Simulation summary

With r2SCAN+U, we obtain for SrFeRhO6 (P312) a bulk elastic modulus of 103 GPa.
Calculations on SnGa2Au2Sr (P-3m1) with r²SCAN yield a bulk elastic modulus of 60 GPa.
Calculations on Sc7Al3 (Immm) with r²SCAN yield a bulk elastic modulus of 70 GPa.
Calculations on Au4Ag2Mg2Ba3 (P-3m1) with r²SCAN yield a bulk elastic modulus of 43 GPa.
Calculations on SnCoMg2 (P63/mmc) with PBEsol yield a bulk elastic modulus of 80 GPa.
Calculations on CoPrGe3 (I4mm) with r²SCAN yield a bulk elastic modulus of 105 GPa.
Calculations on ZnPbF6 (R-3) with r²SCAN yield a bulk elastic modulus of 26 GPa.
With LDA, we obtain for Mn3Ge (Pm-3m) a bulk elastic modulus of 233 GPa. As measured, Mn3Ge (hexagonal, P63/mmc) has a bulk modulus of 66 GPa (resonant ultrasound spectroscopy).